Within r2SCAN, Li2PdSb in F-43m is found to have a volume per atom of 15.9 Å³/atom.
LaRhIn5 in P4/mmm, tetragonal was studied in r2SCAN, where its theoretical density equals 8.01 g/cm^3, its E_coh equals 3.63 eV/atom and its electronic DOS g(E_F) equals 0.33 per eV per atom.
Within r²SCAN+rVV10, MgInAlTe4 in I-4, tetragonal is found to have a theoretical density of 4.72 g/cm^3, an E_hull (compound itself excluded from the hull) of 1 meV/atom and an E_coh of 3.25 eV/atom.
CsBeScTe3 in Cmcm, orthorhombic was studied in r2SCAN, where its theoretical density equals 4.74 g/cm^3, its E_hull (compound itself excluded from the hull) equals -18 meV/atom and its E_coh equals 3.71 eV/atom.
YMnGa in Amm2, orthorhombic was studied in r2SCAN (remark: the magnetic order is undecided), where its magnetization M equals 0.00 μB/atom.
Within PET-OMat-S (machine-learned potential), ZrTiN in Pmn2_1, orthorhombic is found to have a lowest zone-center optical phonon frequency (negative if imaginary) of 91.33 cm-1.
berndtite (SnS2) in P-3m1, trigonal (+0.5% biaxial strain in the (0001) plane) was studied in PET-MAD-S 1.6+D3(BJ) (machine-learned potential), where its strain energy per atom equals 0.590 meV/atom and its mean in-plane normal stress in the tension-positive convention equals 0.820 GPa.
Within GW (G0W0@PBE), rock-salt CaS in Fm-3m, cubic is found to have a calculated band-gap energy of 3.96 eV. Experimentally, it has a band gap of 4.41 eV.
Mo2ZrCN2 in P3m1, trigonal was studied in WC (remark: doubtful: it includes the strain energy of another functional's geometry), where its ΔH_f equals -0.63 eV/atom.
Within r²SCAN+rVV10, CaCuSbAs in P4/nmm is found to have a theoretical density of 5.76 g/cm^3, an E_hull (compound itself excluded from the hull) of 78 meV/atom, an E_coh of 3.68 eV/atom and an electronic DOS g(E_F) of 0.47 per eV per atom.
Within r2SCAN, TaW2N3 in P4/mmm, tetragonal is found to have a bulk modulus B_0 of 348 GPa.
Ag was studied in PBE (remark: doubtful), where its density of states within about 0.2 eV of the Fermi energy equals 0.275 states/eV per atom.
Within PBEsol, wurtzite InN in P63mc is found to have a G_VRH of 53.61 GPa, a Hill Young's modulus E_H of 142.0 GPa, a single-crystal elastic constant C11 of 213.0 GPa, a single-crystal elastic constant C12 of 105.7 GPa, a single-crystal elastic constant C13 of 88.27 GPa and a single-crystal elastic constant C33 of 220.8 GPa. In experiments on it, the C12 is 104 GPa (wurtzite, 300 K). In experiments on InN (P63mc), the C11 is 225 GPa (film, grazing-incidence inelastic x-ray scattering), the C13 is 108 GPa (film, grazing-incidence inelastic x-ray scattering) and the C33 is 265 GPa (film, grazing-incidence inelastic x-ray scattering).
Within r²SCAN+rVV10, RaTe in Pm-3m, cubic is found to have a calculated direct gap E_g^dir of 1.55 eV.
AgNiSn2 in P-3m1, trigonal was studied in PBEsol, where its bulk modulus B_0 equals 97 GPa.
BPSe4 in I-4, tetragonal was studied in PBEsol, where its bulk modulus B_0 equals 30 GPa.
PbSnSSe in Pmm2 (-4.5% uniaxial strain along [001], other dimensions held) was studied in PBEsol, where its mean nearest-neighbor separation equals 2.854 Å, its shortest Se nearest-neighbour distance equals 2.909 Å and its maximum first-shell bond length around selenium equals 2.959 Å.
Within r2SCAN, α-NaSbS2 is found to have a theoretical density of 3.53 g/cm^3. Experimentally, NaSbS2 (β, NaCl type, high-temperature modification, Fm-3m) has a density of 3.54 g/cm³ (directly measured, not X-ray density).
A phosphorus dopant on a sulfur site (P_S) in Nd2TeS2 in P-3m1, trigonal was studied in r²SCAN+rVV10, against HSE06's band edges (remark: 4f levels left out), where its depth of the deepest CTL from the closest band edge equals 0.76 eV, its depth of the donor charge transition level from the CBM equals 1.61 eV and its dopant acceptor level above the VBM equals 0.76 eV.
cubic TiC (+1.12% shear strain between [110] and [001]) was studied in GFN1-xTB (tight binding), where its lowest zone-center optical phonon frequency (negative if imaginary) equals 376.6 cm-1.
Ca4Gd3I17 in Cm was studied in r2SCAN (remark: the magnetic order is undecided), where its highest magnetic moment on any atom equals 7.01 μ_B, its magnetisation μ_0M equals 0.21 T and its energy advantage of parallel spin alignment over the best alternative arrangement equals 0.0 meV per magnetic atom.
Within PBE, AgInTe2 in Pmc2_1, orthorhombic is found to have a magnetization M of 0.00 μB/atom.
Within r2SCAN, BaMgO2 in P3121 is found to have a ΔH_f of -2.81 eV/atom.
CaBeSi in P-6m2, hexagonal was studied in PBEsol with the coupling to phonons, where its Sommerfeld coefficient equals 3.87 mJ/(mol K²).
Within r²SCAN+rVV10, Hg2SnBr6 in P-1, triclinic is found to have a volume per atom of 29.7 Å³/atom.
Cu2B2S3 in C2/m, monoclinic was studied in PBE, where its theoretical density equals 3.76 g/cm^3, its E_hull (compound itself excluded from the hull) equals 41 meV/atom and its E_coh equals 4.37 eV/atom.
Within r2SCAN, ThNbN3 in R3c is found to have a static dielectric constant κ of 99.6.
Within r2SCAN, KFeTe2 in C2/m is found to have a magnetization M of 0.00 μB/atom.
Within r²SCAN+rVV10, KLiLu2Te4 in R-3m is found to have a theoretical density of 6.17 g/cm^3 and an E_coh of 4.23 eV/atom.
Within PET-OMat, quasi-harmonic to first order (on a structure that the potential relaxed and DFT didn't), SrNdBi6 in Fm-3m is found to have a mean linear thermal expansivity at room temperature calculated with a machine-learned force field (MLFF) of 32.7 10⁻⁶/K, a thermodynamic Grüneisen parameter at room temperature computed with a machine-learned interatomic potential of 3.51, a lattice thermal expansion coefficient (1/a)(da/dT) at room temperature with an ML potential of 32.7 10⁻⁶/K, a linear thermal expansion coefficient along the b axis at room temperature from a machine-learned potential of 32.7 10⁻⁶/K and a linear thermal expansion coefficient α_c at room temperature calculated with a machine learning interatomic potential of 32.7 10⁻⁶/K.
Within a learned potential, quasi-harmonic to first order, on a structure that the potential relaxed and DFT didn't, HfWAl in Imma, orthorhombic is found to have a mean linear thermal expansivity at room temperature calculated with a machine-learned force field (MLFF) of 6.8 10⁻⁶/K, a mean α_L (ML potential, 300–1000 K) of 7.2 10⁻⁶/K, a thermodynamic Grüneisen parameter at room temperature computed with a machine-learned interatomic potential of 1.59, a MLIP-predicted isochoric thermal pressure coefficient at room temperature of 3.46 MPa/K, a lattice thermal expansion coefficient (1/a)(da/dT) at room temperature with an ML potential of 7.6 10⁻⁶/K and a linear thermal expansion coefficient along the b axis at room temperature from a machine-learned potential of 5.4 10⁻⁶/K.
Within r²SCAN+D4, Sc3SbO6 in P-3, trigonal is found to have a ΔH_f of -3.25 eV/atom.